HSE06 run on C4H4Cl6Ga2N2 (space group P21/c) finished: calculated minimum direct band gap = 4.09 eV, calculated SOC-corrected band gap = 4.04 eV
HSE06 run on Ca6Pb2NH (space group Fm-3m) finished: calculated minimum direct band gap = 1.04 eV, calculated SOC-corrected band gap = 0.77 eV, calculated lowest direct energy gap with spin–orbit effects = 0.77 eV
HSE06 run on Cr3O5(OH) (space group Cm) finished: calculated minimum direct band gap = 0.40 eV
HSE06 run on YbMgNiH4 (space group P213) finished: calculated minimum direct band gap = 2.49 eV, calculated SOC-corrected band gap = 1.86 eV, calculated lowest direct energy gap with spin–orbit effects = 1.91 eV
HSE06 run on AgPtSbS3 (space group P212121) finished: calculated minimum direct band gap = 1.68 eV, calculated SOC-corrected band gap = 1.63 eV, calculated lowest direct energy gap with spin–orbit effects = 1.64 eV
HSE06 run on CsCuTc2O8 (space group P-3) finished: calculated minimum direct band gap = 1.95 eV, calculated SOC-corrected band gap = 1.83 eV
HSE06 run on ordered ZnSe0.5S0.5 (space group R3m) finished: calculated minimum direct band gap = 2.62 eV
HSE06 run on RbBe2VF8 (space group R-3) finished: calculated minimum direct band gap = 3.82 eV
r2SCAN run on RbKPuF6 (space group P-31c) finished: calculated minimum direct band gap = 1.49 eV, calculated SOC-corrected band gap = 1.28 eV
HSE06 run on NaNbCl6 (space group P21/c) finished: calculated minimum direct band gap = 3.39 eV, calculated SOC-corrected band gap = 3.38 eV
HSE06 run on Rb2CuBr4 (space group P4/mmm) finished: calculated minimum direct band gap = 2.27 eV
HSE06 run on SrZr4N6 (space group Cmcm) finished: calculated minimum direct band gap = 1.42 eV, calculated SOC-corrected band gap = 1.42 eV
HSE06 run on RbBSe3 (space group P21/c) finished: calculated minimum direct band gap = 2.62 eV, calculated SOC-corrected band gap = 2.49 eV
HSE06 run on double perovskite Ca2ScTaO6 finished: calculated minimum direct band gap = 5.46 eV
r²SCANh run on BaHfN2 (space group P4/nmm) finished: calculated minimum direct band gap = 2.34 eV, calculated SOC-corrected band gap = 2.25 eV, ρ_calc = 7.99 g cm⁻³, formation energy with respect to competing phases = -118 meV per atom [experimental value: smallest direct gap 2.18 eV (298 K, diffuse reflectance), band gap 2.17 eV (polycrystal, optical absorption edge)]
r2SCAN run on MoGeSi (space group P3212) finished: calculated minimum direct band gap = 0.54 eV
HSE06 run on alpha-AgSbS2 (space group C2/c) finished: calculated minimum direct band gap = 2.28 eV, calculated SOC-corrected band gap = 2.09 eV, calculated lowest direct energy gap with spin–orbit effects = 2.25 eV [experimental value: band gap 1.7 eV (miargyrite)]
HSE06 run on Cd(OH)2 (space group Cm) finished: calculated minimum direct band gap = 3.54 eV, calculated SOC-corrected band gap = 3.41 eV [experimental value: Cd(OH)2 (P-3m1): band gap 4.45 eV (nanostructure, 40 nm, optical absorption)]
r²SCAN+U run on Ba2BiCoO5 (space group Pbcm) finished: calculated minimum direct band gap = 1.73 eV
GW (G0W0@r²SCAN) run on TiGe2O6 (space group C2/c) finished: calculated minimum direct band gap = 6.03 eV, spectral weight of the quasiparticle peak at the VBM = 0.76, quasiparticle weight at the conduction band minimum = 0.75, calculated SOC-corrected band gap = 5.98 eV, calculated lowest direct energy gap with spin–orbit effects = 6.03 eV
GW (G0W0@HSE06) run on V3MoO6 (space group R3) finished: calculated minimum direct band gap = 2.12 eV, calculated SOC-corrected band gap = 2.04 eV, spectral weight of the quasiparticle peak at the VBM = 0.75, quasiparticle weight at the conduction band minimum = 0.73
HSE06 run on CsRb2At3 (space group P-3m1) finished: calculated minimum direct band gap = 4.00 eV, calculated SOC-corrected band gap = 3.09 eV, calculated lowest direct energy gap with spin–orbit effects = 3.09 eV
HSE06 run on BaVS3 (space group Pnma) finished: calculated minimum direct band gap = 2.03 eV
HSE06 run on RbTaW2Se6 (space group P-62m) finished: calculated minimum direct band gap = 1.54 eV